First-principles data

[r2SCAN+rVV10] C6H10AuCl (P41): E_hull = 158 meV atom⁻¹, atomisation energy per atom = 4.23 eV atom⁻¹, mass density = 2.78 g/cm^3, ΔEf with SOC = -0.071 eV atom⁻¹
[HSE06] rhombohedral Rb6PoO6 (No. 148): calculated minimum direct band gap = 2.54 eV, calculated fundamental gap including spin–orbit effects = 2.54 eV, calculated minimum direct band gap with spin-orbit coupling = 2.56 eV
[r²SCAN] PdV2S5 (C2/m): enthalpy of formation = -0.8 eV atom⁻¹
[r²SCAN] orthorhombic RbNa2AuO2 (No. 58): magnetization M = 0.0 μ_B/atom
[r²SCAN] Ce2NpZrN4 (P2/m): total DOS at the Fermi energy calculated with SOC = 0.83 per eV per atom
[r²SCAN] orthorhombic ScIr2Ga3 (No. 63): mean net atomic charge of Sc from Bader analysis = 1.62 e, mean net atomic charge of Ir from Bader analysis = -1.31 e, mean net atomic charge of Ga from Bader analysis = 0.33 e
[r2SCAN+U] monoclinic MnV2(PO4)3 (No. 15): electron occupation of the 3d subshell per manganese atom = 5.1, centroid of the occupied Mn 3d PDOS (EF = 0) = -3.29 eV, electron occupation of the 3d subshell per vanadium atom = 3.0, centroid of the occupied V 3d PDOS (EF = 0) = -3.56 eV, electron occupation of the 3p subshell per phosphorus atom = 1.0, centroid of the occupied P 3p PDOS (EF = 0) = -7.03 eV
[r²SCAN] Ca4Ga3Al (Pmm2): plasma frequency = 4.05 eV, square root of the mean-square Fermi velocity = 6.07 ×10⁵ m/s, ρλ = 19.5 ×10⁻¹⁶ Ω m², minimum plasma frequency = 2.11 eV, plasma frequency along the direction where it is highest = 6.06 eV, ρλ product along the best axis = 9.66 ×10⁻¹⁶ Ω m²
[DD-RSH-CAM] orthorhombic MgCd2Se2S (No. 36), V_S center (remark: further charges may be stable): (2+/0) transition level above the valence band = 1.78 eV, (2+/0) transition level below the conduction band = 1.35 eV
[r²SCAN] orthorhombic Fe5Zn3 (No. 65), (001) face: surface energy γ = 1.9 J/m2
[PBEsol+SOC] tetragonal Ti2Ta2In (No. 139): Drude plasma frequency in the a direction = 5.2 eV, c-axis plasma frequency = 1.8 eV
[r²SCAN] Li4TaO5 (I4/m): bulk modulus K = 92 GPa
[r²SCAN] rhombohedral KLi2Cu2As2 (No. 166): real part of the dielectric function at 633 nm = 5.5, imaginary relative permittivity (2nk) at 633 nm = 3.5
[r²SCAN] MgIn12Ga6 (R-3): zz component of the Mg electric-field-gradient tensor in its principal axis system = 2.39 ×10²¹ V/m², Mg quadrupolar asymmetry parameter ηQ = 0.00, Mg quadrupolar coupling constant CQ (absolute value) = 11.5 MHz, highest Mg NQR frequency = 3.45 MHz, zz component of the Ga electric-field-gradient tensor in its principal axis system = 1.94 ×10²¹ V/m², Ga quadrupolar asymmetry parameter ηQ = 0.59
[r²SCAN] orthorhombic lithium zinc orthogermanate (No. 31): Psp = 90.7 μC cm⁻², upper limit of the energy barrier to polarisation reversal = 91.7 meV atom⁻¹, polar double-well depth (upper bound) = 91.7 meV atom⁻¹, upper limit of the intrinsic coercive field = 37.2 MV/cm, total-energy difference E(nonpolar reference) − E(polar) = 91.7 meV atom⁻¹
[r2SCAN+rVV10 with HSE06 band edges] GeSb2Te4(0001) [R-3m] with a Ga2O3(0001) [R-3c] overlayer: valence band lineup (Ga2O3 measured from GeSb2Te4) = -2.23 eV, conduction band lineup (Ga2O3 measured from GeSb2Te4) = 2.18 eV
[r²SCAN] Zr3O3N2 (Cm): 44 component of the elastic stiffness tensor in Voigt notation = 108 GPa, 55 component of the elastic stiffness tensor in Voigt notation = 81.9 GPa, 66 component of the elastic stiffness tensor in Voigt notation = 31.8 GPa, 15 component of the elastic stiffness tensor in Voigt notation = 6.3 GPa, 25 component of the elastic stiffness tensor in Voigt notation = 2.8 GPa, 35 component of the elastic stiffness tensor in Voigt notation = 0.8 GPa
[PBEsol] monoclinic Li4Co4RuSi (No. 10), (211) face: work function φ = 3.2 eV
[r2SCAN+rVV10] orthorhombic K2CuNbSe4 (No. 70): Cu quadrupolar coupling constant CQ (absolute value) = 7.31 MHz, highest Cu NQR frequency = 3.81 MHz, zz component of the Nb electric-field-gradient tensor in its principal axis system = -4.03 ×10²¹ V/m², Nb quadrupolar asymmetry parameter ηQ = 0.83, Nb quadrupolar coupling constant CQ (absolute value) = 31.2 MHz, highest Nb NQR frequency = 4.90 MHz
[r²SCAN] orthorhombic Zr5Cu6 (No. 65): G-modulus = 31 GPa, modulus of elasticity = 85 GPa
[rev-vdW-DF2] cubic ThRh3 (No. 221): enthalpy of formation = -0.7 eV atom⁻¹; vs lab value: formation enthalpy -241 kJ/mol (high-temperature direct synthesis calorimetry)
[r²SCAN] orthorhombic LiCa2InGe2 (No. 62), (101) face, Li termination above LiGe: mean of the two principal surface stresses (tension positive) = 0.3 N/m
[r2SCAN+rVV10] monoclinic C16H17ClO2Sn (No. 9), (010) face, H termination above H (out of HC), C2Cl (out of HC4Cl), H (out of H2C), C (out of HC2), HC, HC, HC (out of HC2), HC (out of H2C), O, H, HC2 (out of HC4Cl), H3C, C (out of HC), H and Sn, from the bulk band edges: surface ionization potential = 6.5 eV
[r2SCAN+rVV10] triclinic C6H9N5Pd (No. 2): m*h,a = 1.6 m₀
[HSE06] monoclinic K3Ce2EuO6 (No. 12): calculated minimum direct band gap = 0.13 eV
[r²SCAN] Ba2Ge3Si (Fmmm) (remark: elastically unstable): mass density = 5.15 g/cm^3
[HSE06] monoclinic GaAl2P3 (No. 9): calculated band gap Eg = 2.3 eV
[r²SCAN] orthorhombic ScMgSi (No. 62): V/N = 19 Å³/atom
[r2SCAN+rVV10 shifted to the HSE06 gap] monoclinic In2SnBr2Cl2 (No. 12): calculated onset–gap separation (E_onset − E_gap) = 0.04 eV, energy at which direct absorption first reaches 10 per micrometre = 3.17 eV, direct absorption coefficient at 589 nm = 0.00 per μm, maximum theoretical PV efficiency for a 0.5-micrometer-thick absorber (direct absorption only) = 19.1 %
[r²SCAN] Sr2MgSbO6 (R-3): Mg quadrupolar coupling constant CQ (absolute value) = 0.431 MHz, highest Mg NQR frequency = 0.129 MHz, zz component of the Sb electric-field-gradient tensor in its principal axis system = 0.39 ×10²¹ V/m², Sb quadrupolar asymmetry parameter ηQ = 0.00, Sb quadrupolar coupling constant CQ (absolute value) = 5.11 MHz, highest Sb NQR frequency = 1.53 MHz
[PBEsol+DMFT] trigonal NbMoAlC (No. 164): maximum long-time d-shell magnetic moment in the paramagnetic phase = 0.048 μ_B, largest instantaneous d-electron local moment = 1.739 μ_B, effective mass enhancement = 1.088
[r2SCAN+SOC] monoclinic BaSiSe3 (No. 12): hole-band spin splitting = 0.00 meV, VB spin-splitting coefficient α = 0.00 eV Å, CB spin splitting = 0.00 meV, spin-splitting parameter α of the conduction band = 0.00 eV Å